Calculated properties

formula; symmetry; functional; remark; bulk modulus divided by modulus of rigidity; longitudinal sound velocity vL [km s⁻¹]; transverse elastic wave velocity vt [km s⁻¹]; mean sound velocity vm [km s⁻¹]; Debye temperature [K]; amorphous limit of the lattice thermal conductivity [W/m-K]; experiment
SrTeSe2; Pm, no. 6; r²SCAN+rVV10; -; 1.80; 3.38; 1.91; 2.12; 203; 0.41; -
antiperovskite Mn3ZnN; -; r²SCAN; metallic, and in good metals electrons carry most of the heat; 1.67; 5.99; 3.46; 3.84; 496; 1.4; -
Mo3PtCuN; P2_13, no. 198; r²SCAN; metallic, and in good metals electrons carry most of the heat; 2.13; 6.29; 3.38; 3.78; 480; 1.3; -
RbTmO2; R-3m, no. 166; r²SCAN; -; 1.66; 4.85; 2.80; 3.11; 365; 0.90; -
Ni2Se; Cmcm, no. 63; r²SCAN+rVV10; metallic, and in good metals electrons carry most of the heat; 1.51; 3.67; 2.17; 2.41; 288; 0.72; -
Ba4Ru3O10; Cmce, no. 64; r²SCAN; -; 2.23; 5.09; 2.70; 3.01; 365; 0.97; Debye temperature 317 K (polycrystal, calorimetric, heat capacity)
wurtzite-stannite Ag2ZnSiS4; -; r²SCAN; -; 3.23; 4.64; 2.17; 2.44; 265; 0.66; -
La2Ti2O7; C2/m; r²SCAN; -; 3.62; 5.34; 2.40; 2.71; 317; 0.87; -
La3Ir2Pd2Si4; Immm, no. 71; r²SCAN; metallic, and in good metals electrons carry most of the heat; 2.38; 4.85; 2.51; 2.81; 309; 0.75; -
AgGa6Sn; P-1, no. 2; r²SCAN; metallic, and in good metals electrons carry most of the heat; 3.64; 3.46; 1.55; 1.75; 193; 0.50; -
Pd3PtB2; Pm, no. 6; r²SCAN; metallic, and in good metals electrons carry most of the heat; 4.24; 4.70; 1.99; 2.25; 287; 0.88; -
MnTiS4; P2/m, no. 10; r²SCAN+rVV10; -; 1.43; 4.69; 2.82; 3.12; 349; 0.81; -
Cs2SrPa2O7; I4/mmm, no. 139; r²SCAN; -; 1.98; 4.12; 2.26; 2.52; 280; 0.67; -